DFT results

SrPd3P in P4mm was studied in r²SCAN, where its formation energy equals -0.8 eV per atom.
EuGdAlO4 in I4mm was studied in r²SCAN, where its cell volume per atom equals 12 A^3/atom.
Within r2SCAN+rVV10, LiSn in P2/m is found to have a net magnetization of 0.0 μB per atom.
Be2TeSe in P-4m2 was studied in HSE06+D3, where its net magnetization equals 0.0 μB per atom.
NaBaN in P4/nmm was studied in r²SCAN, where its mass per unit volume equals 5.05 g/cm3, its formation energy ΔEcp relative to the most competing phases equals 288 meV per atom and its cohesive energy equals 2.77 eV per atom.
A sheet of ZrCl in R-3m (3 layers) was studied in DFT-LDA, where its cleavage energy Ecl equals 0.2 J/m2.
Within GGA-PBEsol, cubic SrF2 in Fm-3m (-2.4% (001) biaxial strain) is found to have a cell volume per atom of 16 A^3/atom. When unstrained SrF2 (Fm-3m) is measured, the volume is 16.26 Å³/atom (diffraction).
Within r²SCAN, Hf2CuAl in P4/mmm is found to have a product of resistivity and electron mean free path in the ab plane of 10.45 10⁻¹⁶ Ω m², a ν (Hill average) of 0.320, a longitudinal wave velocity of the polycrystalline aggregate of 4.269 km s⁻¹, a vt (polycrystal) of 2.199 km s⁻¹ and a θD from elastic constants of 282.4 K.